Computed values

r²SCAN+SOC predicts that Cu₂RhCoSc₄ [R3̄m] has a magnetic anisotropy constant K of -0.083 MJ/m³ and a MCA energy of -0.069 meV per magnetic atom.

r²SCAN with HSE06 band edges gives N substituting for O (N_O) in β-K2SO4-type Ba₂SiO₄ (crystallographic site 4c, frac. coords. [0.49, 0.25, 0.58]) a zero-phonon line for electron capture in charge state 0 of 3.70 eV, a relaxation energy E_rel (electron capture, initial charge 0) of 1.25 eV, a mean energy of the phonons coupled to electron capture by a center of charge 0 of 58 meV, a lower-bound Huang-Rhys factor for capture of an electron by the defect with charge 0 of 21.7 and a luminescence peak if a centre of charge 0 captures an electron radiatively of 2.45 eV.

r²SCAN gives NbWMoFe [Imm2] a mean atomic volume of 15.3 A^3/atom.

r²SCAN with the coupling to phonons gives perovskite-type InSc₃B (spin-orbit: if heavy) a r2SCAN electronic specific heat coefficient γ, including any spin-orbit correction of 16.63 mJ/(mol K²).

BEEF-vdW predicts that a neutral missing S atom (v_S) in TaTl₃S₃Se [R3m] (relative to the pure elements, supercell of 32 atoms) (remark: doubtful: it includes the strain energy of another functional's geometry) has an energy of formation of 3.93 eV.

r²SCAN gives CaNb₂O₁₁P₂ [C2/c] a ratio of bulk to shear moduli (K/G) of 1.79, a longitudinal sound velocity v_L of 6.72 km s⁻¹, a transverse speed of sound of 3.80 km s⁻¹, an average speed of sound of 4.22 km s⁻¹, a Θ_D of 532 K and a minimum lattice contribution to the thermal conductivity of 1.4 W/m·K.

r²SCAN gives Pt₂Nb₅Ta [P4̄m2] a lightness (L*) of 85, a CIELAB a* of -1, a b* (CIELAB color) of -2 and a chroma (C*_ab) of 2.

r²SCAN+rVV10 predicts that In₄Au₅Ni [C2/m] has a mean atomic volume of 20.0 A^3/atom.

r²SCAN with HSE06's shift predicts that Hf₀.₅₆Sc₀.₂₅Si₀.₁₁Al₀.₀₈Ox glass (remark: a learned potential made the glass) has a computed Tauc gap energy E_T of 5.569 eV and a n at 633 nm of 1.998.

HSE06 predicts that Sc₂NaCs₃Cl₉ [P3̄m1] has a computed energy band gap of 0.00 eV.

LDA gives Fe₂Se₃ [R3̄c] a computed energy band gap of 0.00 eV.

r²SCAN+rVV10 predicts that Se₀.₄₂Ge₀.₃Si₀.₂₈ glass (remark: a learned potential made the glass) has a Born effective charge averaged over Ge atoms of 0.84 e, a Born effective charge averaged over Se atoms of -1.62 e and a Born effective charge averaged over Si atoms of 1.52 e.

r²SCAN+rVV10 predicts that HfSiOx glass (Hf:Si = 62:38) (remark: a learned potential made the glass; this method failed its lab check; its conductivities tend to be low) has an Allen-Feldman thermal conductivity at 300 K of 0.669 W/m·K and a coefficient of thermal diffusivity at 300 K of 0.294 mm²/s.

r²SCAN predicts that Ti3SnO [Pm-3m] has a magnetization M of 0.67 Bohr magnetons per atom.

rev-vdW-DF2 gives RbCs₃Br₄ [Im3̄m] a computed smallest direct gap of 4.128 eV.

r²SCAN+rVV10 gives ScSiBi₄ [P4/nmm] a theoretical density of 8.71 g cm⁻³, a decomposition energy (negative if stable) of 219 meV atom⁻¹, an E_coh of 3.28 eV atom⁻¹ and a density of states at the Fermi level of 0.50 per eV per atom.

r²SCAN with HSE06 band edges gives a missing O atom (v_O) in NbGaBa₂O₆ [Fm3̄m] a no-phonon line energy for hole trapping by the defect in charge state +1 of 3.28 eV, a lattice relaxation energy for hole capture by the +1 charge state of 0.97 eV, a mean phonon energy ħω for hole capture at q = +1 of 57 meV, a lower-bound estimate of the Huang–Rhys parameter S for hole trapping in charge state +1 of 17.1 and an emission peak energy for radiative hole capture in charge state +1 of 2.31 eV.

r²SCAN+U predicts that FeBiO₃ [R3m] has a shear modulus of 33.6 GPa, a Young's modulus (Y) of 90.8 GPa, a Poisson's ratio (μ) of 0.35, a theoretical density of 7.99 g cm⁻³, an incompressibility K of 101 GPa and an A_U of 6.5. When FeBiO3 (R3c) is measured, the density is 8.38 g/cm³ (bulk) and the bulk modulus is 100 GPa (powder, synchrotron XRD in a diamond anvil cell at room temperature).

r²SCAN+rVV10 gives BaSrMgP2 [Cmc21] a K_0 of 46 GPa.

r²SCAN+SOC predicts that PtRhFe₄ [F4̄3m] has a Fe orbital moment for magnetization along the a axis of 0.057 Bohr magnetons, a Rh orbital moment for magnetization along the a axis of 0.029 Bohr magnetons and a Pt orbital moment for magnetization along the a axis of 0.089 Bohr magnetons.

PBEsol predicts that RbScSe₂O₆ [P6₃mc] has a mean atomic volume of 16.6 A^3/atom. Experimentally, it has a volume of 16.57 Å³/atom (298 K, diffraction).

rSCAN predicts that MgC₂ [P4₂/mnm] ((110) biaxial strain, ε = -0.75%) has a computed energy band gap of 2.86 eV.

r²SCAN predicts that Sc₃BO₆ [Cmc2₁] has a maximum Pockels coefficient r_max of 2.12 pm/V, a largest product of the cubed refractive index and the Pockels coefficient of 17.8 pm/V and a maximum electro-optic figure of merit n³r/ε (ε along the field) of 1.07 pm/V.

LDA gives the (1 0 0) facet of NbTa₃P₄ [Imm2] (6.6 Å thin film) (remark: doubtful: it includes the strain energy of another functional's geometry) a surface energy σ of 2.89 J/m^2.

AM05 predicts that the (100) surface of In5P4As [I-4] (9.3 Å film) has a surface IP of 4.24 eV.

r²SCAN predicts that W₂NdKO₈ [C2/m] (for T = 300 K) has a phonon thermal conductivity along the a axis of 2.9 W/m·K, a lattice thermal conductivity κ_l in the b direction of 2.5 W/m·K and a κ_L,c of 2.8 W/m·K.

r²SCAN and r²SCAN+rVV10 gives PdCs₂I₂Cl₄ [I4/mmm] a highest polar longitudinal optical phonon frequency of 346 cm^-1.

r²SCAN predicts that Zn₈Au₅Pd [I4̄] has a Re ε_r at 633 nm wavelength of -27 and an imaginary part of the relative permittivity at 633 nm of 14.

r²SCAN gives Pt₈NiY₃ [Cm] an abs(m_spin) on Ni (SOC) of 0.82 Bohr magnetons.

r²SCAN predicts that SnCuPdY [F4̄3m] has a K_0 of 108 GPa.

r²SCAN predicts that Pt₈LaSrB₂ [P6/mmm] has an absolute value of eQV_zz/h at the lanthanum nucleus of 82.2 MHz, a highest La NQR frequency of 17.6 MHz and an EFG asymmetry (B) of 0.00.

r²SCAN predicts that GaZnAsPo [P6₃mc] has a theoretical density of 6.46 g cm⁻³, a decomposition energy (negative if stable) of 88 meV atom⁻¹, an E_coh of 2.64 eV atom⁻¹ and a density of states at the Fermi level of 0.02 per eV per atom.